Calculated properties

β-Sn, Al_Sn, 12.5% Al-doped by PBE -> lattice parameter along the a axis 5.860 Å, c-axis lattice parameter 3.164 Å, mean dopant-site bond length (CN = 6) 2.966 Å, change in average atomic volume -4.376 %
rock-salt MgS (Fm-3m) by PBEsol -> lattice parameter along the a axis 5.178 Å, calculated density 2.696 g/cm³, mean nearest-neighbour (NN) spacing 2.589 Å, minimum first-shell coordination distance d_min of Mg 2.589 Å, maximum first-shell bond length around magnesium 2.589 Å; vs measured: a = 5.19 Å (NaCl, 298 K), density 2.68 g/cm³ (pycnometry)
BiSb3S6, sheet by PBE -> lattice parameter along the a axis 3.864 Å, lattice constant b 20.39 Å, mean nearest-neighbour (NN) spacing 2.515 Å, thickness d from the bottommost to the topmost atom 6.068 Å, minimum first-shell coordination distance d_min of Sb 2.439 Å, maximum first-shell bond length around antimony 2.887 Å
rhombohedral SnTiN2 (R-3m) by PBEsol -> lattice parameter along the a axis 3.089 Å, c-axis lattice parameter 17.50 Å, calculated density 6.705 g/cm³, mean nearest-neighbour (NN) spacing 2.209 Å
rhombohedral KO3Br (R3m), +2.4% biaxial strain parallel to (0001) by r2SCAN -> lattice parameter along the a axis 6.098 Å, calculated density 3.246 g/cm³, mean nearest-neighbour (NN) spacing 1.923 Å, minimum first-shell coordination distance d_min of K 2.919 Å, maximum first-shell bond length around potassium 3.103 Å, strain perpendicular to the (0001) plane -2.885 %; vs measured: unstrained KO3Br (R3m): a = 6.014, c = 8.156 Å, density 3.27 g/cm³
hexagonal GaTe (P63/mmc) by PBE+D3(BJ) -> lattice parameter along the a axis 4.073 Å, c-axis lattice parameter 16.66 Å, calculated density 5.475 g/cm³, mean nearest-neighbour (NN) spacing 2.563 Å, mean interlayer d-spacing 8.332 Å; vs measured: a = 4.06, c = 16.96 Å (GaS type); GaTe (monoclinic, C2/m): density 5.44 g/cm³
zinc-blende GaAs (F-43m) by PBEsol -> lattice parameter along the a axis 5.690 Å, calculated density 5.215 g/cm³, mean nearest-neighbour (NN) spacing 2.464 Å, minimum first-shell coordination distance d_min of As 2.464 Å, maximum first-shell bond length around arsenic 2.464 Å; vs measured: a = 5.653 Å (zincblende, 300 K), density 5.32 g/cm³ (semi-insulating)
cubic Li2RhGa (F-43m) by PBEsol -> lattice parameter along the a axis 5.914 Å, calculated density 5.988 g/cm³, mean nearest-neighbour (NN) spacing 2.561 Å; vs measured: a = 6.032 Å
trigonal WMo2 (P-3m1) by PBEsol -> lattice parameter along the a axis 4.437 Å, c-axis lattice parameter 2.717 Å, calculated density 13.47 g/cm³, mean nearest-neighbour (NN) spacing 2.715 Å
dolomite (CaMgC2O6), at a pressure of 9 GPa by PBEsol -> lattice parameter along the a axis 4.748 Å, c-axis lattice parameter 15.05 Å, calculated density 3.128 g/cm³, mean nearest-neighbour (NN) spacing 1.461 Å, minimum first-shell coordination distance d_min of Ca 2.298 Å, maximum first-shell bond length around calcium 2.298 Å; vs measured: CaMgC2O6 (dolomite, R-3) at ambient pressure: a = 4.842, c = 15.95 Å, density 2.87 g/cm³ (specific gravity)
antiperovskite Na3OBr, S_Br, 14.3% S-doped by PBE -> lattice parameter along the a axis 4.595 Å, mean dopant-site bond length (CN = 12) 3.137 Å, change in average atomic volume -0.971 %
half-Heusler MgNiBi by PBEsol -> lattice parameter along the a axis 6.177 Å, calculated density 8.228 g/cm³, mean nearest-neighbour (NN) spacing 2.675 Å; vs measured: a = 6.166 Å (cubic fluorite-like)